{"compound": "rhombohedral Ge₂SSe", "space_group": "No. 166", "expt.": "Ge2SSe (alloy, Pnma): band gap 1.28 eV (optical absorption)", "method": "LDA", "calculated bandgap energy [eV]": 0.00}
{"compound": "orthorhombic AlGaP₂S₈", "space_group": "No. 16", "method": "HSE06", "calculated bandgap energy [eV]": 3.71}
{"compound": "rhombohedral GaNiCaSr", "space_group": "No. 160", "method": "r2SCAN+rVV10", "calculated bandgap energy [eV]": 0.00}
{"compound": "monoclinic In₄SSeTe₄", "space_group": "No. 6", "method": "rev-vdW-DF2", "calculated bandgap energy [eV]": 0.00}
{"compound": "Mg₃SiO₄F₂ norbergite", "method": "HSE06", "calculated bandgap energy [eV]": 7.19}
{"compound": "monoclinic Bi₃SbSe₃", "space_group": "No. 11", "method": "HSE06", "calculated bandgap energy [eV]": 0.69}
{"compound": "triclinic C₂₂H₂₈CuN₂O₁₀", "space_group": "No. 2", "method": "HSE06", "calculated bandgap energy [eV]": 3.95}
{"compound": "hexagonal PdBaTe", "space_group": "No. 194", "method": "HSE06", "calculated bandgap energy [eV]": 0.65}
{"compound": "triclinic HgCuLi₂Cl₆", "space_group": "No. 1", "method": "r2SCAN", "calculated bandgap energy [eV]": 1.21}
{"compound": "rhombohedral TlKI₂", "space_group": "No. 166", "system": "at p = 2 GPa", "method": "vdW-DF-cx", "calculated bandgap energy [eV]": 3.03}
{"compound": "CsCl-type CsAu", "space_group": "Pm-3m", "system": "on the r2SCAN structure", "expt.": "optical gap 2.5 eV (strong excitonic absorption threshold, weaker absorption at lower energies, optical absorption)", "method": "HSE06 with spin-orbit coupling", "calculated bandgap energy [eV]": 1.14}
{"compound": "rhombohedral HgMg₆Se₃Te₄", "space_group": "No. 160", "method": "HSE06", "calculated bandgap energy [eV]": 1.58}
{"compound": "monoclinic GaCaSrGeN", "space_group": "No. 11", "method": "HSE06", "calculated bandgap energy [eV]": 0.49}
{"compound": "rhombohedral Sr₃YB₃O₉", "space_group": "No. 148", "method": "GW (G0W0 from r2SCAN)", "calculated bandgap energy [eV]": 7.57}
{"compound": "orthorhombic Zn₃CdS₂Se₂", "space_group": "No. 38", "method": "DD-PBE0", "calculated bandgap energy [eV]": 2.31}
{"compound": "tetragonal MoCs₂SCl₅", "space_group": "No. 107", "method": "HSE06", "calculated bandgap energy [eV]": 2.18}